Simulation summary

crystal	space group	case	experimental value	method	remark	result
InxSc1−xTaO4 (x = 0.35)	No. 13	randomly substituted solid solution	-	r2SCAN meta-GGA	-	mixing energy 2.2 meV/atom; mixing enthalpy interaction parameter 0.058 eV per shared site; mass per unit volume 7.37 g/cm^3; unit-cell volume increase over the Vegard value 0.0 %
Sc4NiCu2Ag	No. 166	-	-	r2SCAN meta-GGA	-	Vzz(Ni) 1.85 ×10²¹ V/m²; asymmetry parameter η of the Ni EFG tensor 0.00; magnitude of the Ni quadrupole coupling constant 7.27 MHz; maximum nickel nuclear quadrupole resonance (NQR) frequency 3.63 MHz; Vzz(Cu) -0.17 ×10²¹ V/m²; asymmetry parameter η of the Cu EFG tensor 0.00
RbCeON	No. 160	-	-	r2SCAN shifted to the HSE06 gap	-	refractive index perpendicular to the c axis at 589 nm 2.51; nc(589 nm) 2.12
Zr3Hf2NbN6	P3m1	-	-	PBEsol+DMFT	-	maximum PM-phase persistent d-shell moment 0.128 μ_B; highest instantaneous on-site magnetic moment of the d electrons 1.609 μ_B; effective mass enhancement 1.040
titanium(II) oxide (TiO)	No. 187	-	TiO (Fm-3m): volume 9.89 Å³/atom (diffraction)	HISS+SOC	-	cell volume per atom 9.4 Å3/atom
a-TiO2	-	chlorine atom occupying an oxygen site (Cl_O), average over sites, Fermi level at the valence band maximum, referenced to the Cl2 and O2 molecules	-	r2SCAN meta-GGA	the same calculation in HSE06 failed its lab check; a learned potential made the glass	ΔEf (charge state +1) -0.03 eV; ΔEf (charge state 0) 2.90 eV; ΔEf (charge state -1) 5.73 eV
Hf4SnC2P	No. 187	-	-	r2SCAN meta-GGA	-	cell volume per atom 16.3 Å3/atom
WMo2	No. 63	-	-	r2SCAN meta-GGA	-	average W Bader charge -0.17 e; average Mo Bader charge 0.09 e
Ce2Pt2Cd	P4/mbm	-	-	r2SCAN meta-GGA	-	cell volume per atom 23.6 Å3/atom
BaAgAuGeSe4	No. 5	-	-	r2SCAN+rVV10 and r2SCAN	-	elastic stiffness constant C11 75.2 GPa; elastic stiffness constant C12 26.1 GPa; elastic stiffness constant C13 32.3 GPa; elastic stiffness constant C22 45.1 GPa; elastic stiffness constant C23 25.2 GPa; elastic stiffness constant C33 66.5 GPa
CuRhO2	No. 53	-	-	r2SCAN+U	-	net magnetization 0.00 μ_B/atom
I-42d CuPN2(110) on R3m MoS2(0001)	-	-	-	r2SCAN+rVV10	-	work of separation 0.470 J/m²; shortest interatomic distance across the interface 2.21 angstrom; interface dipole barrier 0.426 eV
alpha-aluminum(III) oxide	-	zinc–vacancy defect pair (Zn_Al–V_Al)	-	r2SCAN meta-GGA	Zn_Al–v_Al(+1) can rearrange into a lower defect; Zn_Al–v_Al(0) can rearrange into a lower defect; Zn_Al–v_Al can rearrange into a lower defect	charge-state transition level (+/0) referenced to the VBM 0.29 eV
La2Rh4ZnAs3	No. 115	-	-	r2SCAN meta-GGA	-	occupation n_3d per Zn atom 9.9; occupied Zn 3d band centre relative to EF -7.62 eV; occupation n_4s per As atom 1.5; occupied As 4s band centre relative to EF -12.03 eV; occupation n_4p per As atom 3.5; occupied As 4p band centre relative to EF -4.31 eV
Sc2Mg2Ag2CdTl	No. 115	-	-	r2SCAN meta-GGA	-	imaginary part of the dielectric constant due to interband transitions at 0.5 eV 35; imaginary part of the dielectric constant due to interband transitions at 0.75 eV 43; imaginary part of the dielectric constant due to interband transitions at 1 eV 40; imaginary part of the dielectric constant due to interband transitions at 1.25 eV 27; imaginary part of the dielectric constant due to interband transitions at 1.5 eV 16; imaginary part of the dielectric constant due to interband transitions at 2 eV 9.7
Ba3ZrTi2O9	No. 164	-	-	r2SCAN meta-GGA	-	Vzz(Zr) -0.81 ×10²¹ V/m²; asymmetry parameter η of the Zr EFG tensor 0.00; magnitude of the Zr quadrupole coupling constant 3.46 MHz; maximum zirconium nuclear quadrupole resonance (NQR) frequency 1.04 MHz; Vzz(Ti) 0.101 ×10²¹ V/m²; asymmetry parameter η of the Ti EFG tensor 0.00
Sc4ZrN5	No. 71	-	-	r2SCAN meta-GGA	-	electron–phonon coupling constant times mean square phonon energy (r2SCAN, including any spin–orbit correction) 749 meV²; ω_log (r2SCAN, with any SOC correction) 45.8 meV
PdPt2Al2	No. 127	-	-	r2SCAN meta-GGA	-	width of the hyperbolic region 0.00 eV; mean interband ε″ (800–2500 nm) 32
C12H8CuN10	No. 14	-	-	r2SCAN+rVV10	-	elastic stiffness constant C44 1.2 GPa; elastic stiffness constant C55 4.7 GPa; elastic stiffness constant C66 9.6 GPa; elastic stiffness constant C15 1.3 GPa; elastic stiffness constant C25 -0.9 GPa; elastic stiffness constant C35 -5.1 GPa
ordered Cd0.5Zn0.5GeP2	No. 82	-	-	r2SCAN meta-GGA	-	largest squared electromechanical coupling factor for thickness-shear vibration 0.0 %; maximum effective transverse piezoelectric stress constant of a clamped thin film 0.09 C m⁻²; highest piezoelectric harvester figure of merit 0.1 GPa
SrZnFe(PO4)2	P-1	-	-	r2SCAN+U	-	Vzz(Sr) -7.87 ×10²¹ V/m²; asymmetry parameter η of the Sr EFG tensor 0.60; magnitude of the Sr quadrupole coupling constant 58.0 MHz; maximum strontium nuclear quadrupole resonance (NQR) frequency 9.39 MHz; Vzz(Zn) -5.61 ×10²¹ V/m²; asymmetry parameter η of the Zn EFG tensor 0.33
K2NiPbO4	P2/m	no spin	-	HSE06 hybrid DFT	doubtful: it includes the strain energy of another functional's geometry	E − E(FM start) 1941 meV per Ni atom
Tl2InUI6	R3	-	-	HSE06 hybrid DFT	-	computed band gap Eg 2.59 eV
Ti2ReIr	No. 123	-	-	r2SCAN meta-GGA	-	cell volume per atom 14.8 Å3/atom
BiWSbO6	No. 5	-	-	r2SCAN meta-GGA	-	effective electron mass in the b direction 0.73 m_e; electron effective mass along c 1.8 m_e
ordered Ba0.5Sr0.5Te2	No. 125	n-type carriers	-	HSE06 + SOC	-	Seebeck coefficient (1e+18 cm⁻³ doping, 600 K) -692 uV/K; Seebeck coefficient (1e+19 cm⁻³ doping, 600 K) -495 uV/K; Seebeck coefficient (1e+20 cm⁻³ doping, 600 K) -302 uV/K; Seebeck coefficient (1e+21 cm⁻³ doping, 600 K) -139 uV/K
C14H17N3	No. 2	-	-	r2SCAN+rVV10	-	first-neighbor distance r(C–H) 1.08 angstrom; first-neighbor distance r(C–N) 1.16 angstrom; minimum C–C interatomic distance 1.37 angstrom
α-lithium ditellurite	-	-	-	r2SCAN+rVV10 shifted to the HSE06 gap	-	direct absorption edge (α = 1 μm⁻¹) 4.56 eV; computed excess of the optical onset over the energy gap 0.11 eV; direct absorption edge (α = 10 μm⁻¹) 4.87 eV; optical absorption coefficient for vertical transitions at a wavelength of 589 nm 0.00 per μm; ideal solar cell efficiency η (thickness L = 0.5 μm, direct absorption) 0.0 %
CaYCuAg	F-43m	on the lattice of CaYAuAg	-	DFT (PBEsol)	-	DOS near EF (about ±0.2 eV) 0.736 states/eV per atom; mean Fermi speed 5.222 10⁵ m/s; direction-averaged Drude plasma frequency 5.295 eV; orientationally averaged ρλ figure of merit 10.02 10⁻¹⁶ Ω m²
tungstyl chloride (WO2Cl2)	No. 26	ε_biax = -1% in the (100) plane	unstrained WO2Cl2 (Cc): band gap 2.8 eV (UV-vis diffuse reflectance)	M08-SO	-	computed band gap Eg 5.75 eV
Ca2MgSb2	P21/c	-	-	r2SCAN+rVV10	-	computed band gap Eg 1.11 eV
Hg2ZnO3	No. 36	-	-	r2SCAN + SOC	The undoped crystal's own electrons and holes change the coefficient by 10 μV/K or more up to 10²⁰ per cm³ at 300 K, up to 10²⁰ at 600 K and up to 10²¹ at 900 K, and the second set's often at heavier doping and lower temperature too. Those values, of which some even have their sign reversed, hang on the gap, and on giving electrons and holes the same relaxation time. r2SCAN usually makes a gap too narrow. HSE06 gives these bands a gap of 0.08 eV	undoped electrical conductivity over relaxation time at 300 K 0.97 ×10¹⁸ per Ω m s; undoped electrical conductivity over relaxation time at 600 K 3.6 ×10¹⁸ per Ω m s; undoped electrical conductivity over relaxation time at 900 K 7.1 ×10¹⁸ per Ω m s